Calculated properties

Crystal & Space group & System & experiment & Functional & Remark & Volume [Å³/atom] \\
\hline
antifluorite Ca$_2$Si & - & under uniaxial strain of +4.5% in the [001] direction & - & PBEsol & - & 31 \\
Zr4InSiC2 & P-6m2, hexagonal & - & - & r²SCAN & - & 17 \\
SO$_2$ & Aea2 & pressurized to 2 GPa & SO2 (Aea2) at ambient pressure: volume = 18.45 Å³/atom (143 K, diffraction) & HSE06+D3 & - & 16 \\
Ce$_2$GeAt$_2$ & P-3m1 & - & - & r²SCAN+rVV10 & - & 38 \\
ZnInAlO$_4$ & Cmcm & - & - & r²SCAN & - & 12 \\
USe2Br & Cmcm, orthorhombic & - & - & r²SCAN+rVV10 & - & 27 \\
La$_2$Mo$_2$Ge$_2$C & C2/m & - & - & r²SCAN & - & 20 \\
Sc$_3$CoRh$_2$Pt$_6$ & C2/m & - & - & PBEsol & - & 15 \\
Sc$_2$OsAu & P4/mmm & - & - & OFR2 & - & 18 \\
AlN & F-43m & - & AlN (P63mc): volume = 10.43 Å³/atom (diffraction) & AFQMC & - & 11 \\
AgAu$_2$Sn & Cmc2$_1$ & - & - & SevenNet-0 (machine-learned potential) & doubtful: it relaxed to a cell whose proportions differ from the given one's by over 8% & 21 \\
GeSi$_3$C$_4$ & P-4m2 & under uniaxial strain of -1.5% in the [001] direction & - & r²SCAN & - & 11 \\
LiInSe$_2$ & R-3m & - & - & CAM-B3LYP & - & 22 \\
CdZn$_2$SSe$_2$ & Cm & - & - & Stillinger-Weber (force field) & - & 23 \\
Au$_2$NaAg$_5$ & Cmmm & - & - & PBEsol & - & 17 \\
TlGaF$_6$ & R-3 & biaxially strained by -1.5% in the (0001) plane & - & r²SCAN & - & 13 \\
CsNa4Au3F12 & Im-3 & - & - & r²SCAN & - & 15 \\
SrTiGeO$_5$ & P2$_1$/c & - & volume = 12.75 Å³/atom (diffraction) & r²SCAN & - & 13 \\
AlCu$_3$ & R-3m & - & - & r²SCAN & - & 12 \\
Pd3Bi & Pm-3m & - & - & r²SCAN+rVV10 & - & 17 \\
NiIr$_2$Se$_4$ & C2/m & under uniaxial strain of -0.8% in the [001] direction & - & PBEsol & - & 18 \\
BaSrAuAs & F-43m & - & - & r²SCAN & - & 30 \\
Y2Pd6B & Fm-3m & - & - & r²SCAN & - & 16 \\
SmPd4Ag5 & P4/mmm, tetragonal & - & - & r²SCAN & - & 17 \\